Calculated properties

HSE06 gives monoclinic C11H11Br2N2Sb in P21/m a calculated least direct gap of 2.86 eV, a calculated band gap with spin-orbit coupling of 2.78 eV and a calculated least direct gap with spin-orbit coupling of 2.83 eV.
r²SCANh gives Sr3TiO5 in P4/ncc a calculated least direct gap of 4.67 eV and a density of 4.51 g/cm³.
HSE06 gives tetragonal Ga2GeTe in I-42d a calculated least direct gap of 0.96 eV, a calculated band gap with spin-orbit coupling of 0.77 eV, a density of 5.27 g/cm³ and an energy above competing phases of -18 meV/atom.
HSE06 predicts that CaSc2O4 in C2/m has a calculated least direct gap of 3.85 eV.
r2SCAN gives trigonal Ag2HfTi2S6 in P-31m a calculated least direct gap of 0.23 eV and a calculated band gap with spin-orbit coupling of 0.08 eV.
HSE06 predicts that orthorhombic RbLiTeS3 in Cmcm has a calculated least direct gap of 0.59 eV, a calculated band gap with spin-orbit coupling of 0.27 eV and a calculated least direct gap with spin-orbit coupling of 0.54 eV.
HSE06 gives Li2Mg3H8 in Cmce a calculated least direct gap of 4.22 eV and a calculated band gap with spin-orbit coupling of 4.22 eV.
HSE06 gives orthorhombic perovskite CaVO3 a calculated least direct gap of 2.03 eV.
HSE06 predicts that trigonal Cs2LiRuI6 in P-3m1 has a calculated least direct gap of 1.77 eV.
HSE06 gives AgTiO(PO4) in Pna21 a calculated least direct gap of 4.20 eV and a calculated band gap with spin-orbit coupling of 4.10 eV.
HSE06 with spin-orbit coupling predicts that orthorhombic TlPbI3 in Cmcm (after r2SCAN+rVV10 structural relaxation) has a calculated least direct gap of 1.97 eV. Experimentally, it has a band gap of 2.3 eV.
HSE06 gives triclinic Mn2PaNbO8 in P1 a calculated least direct gap of 3.34 eV and a calculated band gap with spin-orbit coupling of 3.11 eV.
r2SCAN gives cubic LiCaCoH6 in F-43m a calculated least direct gap of 2.55 eV.
HSE06 gives triclinic C20H14N2 in P-1 a calculated least direct gap of 3.72 eV and a calculated band gap with spin-orbit coupling of 3.71 eV.
HSE06 predicts that monoclinic C3H9N9O2 in P21 has a calculated least direct gap of 4.55 eV and a calculated band gap with spin-orbit coupling of 4.45 eV.
HSE06 gives trigonal Ba3Lu2IrO9 in P-3m1 a calculated least direct gap of 1.83 eV.
HSE06 gives monoclinic Tl3Ac2PuSe6 in C2/m a calculated least direct gap of 2.38 eV.
GW (G0W0 from r²SCAN) gives rhombohedral ordered ZnSe0.8S0.2 in R3m a calculated least direct gap of 2.75 eV, a quasiparticle weight at valence top of 0.78, a quasiparticle weight at conduction bottom of 0.81, a calculated band gap with spin-orbit coupling of 2.63 eV and a calculated least direct gap with spin-orbit coupling of 2.63 eV. Experimentally, ZnSe0.8S0.2 (P63mc) has a band gap of 2.84 eV (nanostructure, UV-vis absorption edge).
HSE06 predicts that tetragonal SrAu2S2 in I41/amd has a calculated least direct gap of 2.57 eV.
r2SCAN gives half-Heusler TiNiSn in F-43m a calculated least direct gap of 1.37 eV and a calculated band gap with spin-orbit coupling of 0.54 eV.
HSE06 predicts that BeP2N4 in Fd-3m has a calculated least direct gap of 5.31 eV, a density of 4.04 g/cm³ and an energy above competing phases of 228 meV/atom.
HSE06 predicts that orthorhombic GeO in Pca21 has a calculated least direct gap of 2.80 eV and a calculated band gap with spin-orbit coupling of 2.70 eV.
r2SCAN predicts that zircon-type BiVO4 has a calculated least direct gap of 2.86 eV.
r²SCAN+rVV10 predicts that trigonal YSiTe3 in P-31m has a calculated least direct gap of 1.31 eV and a calculated band gap with spin-orbit coupling of 0.87 eV.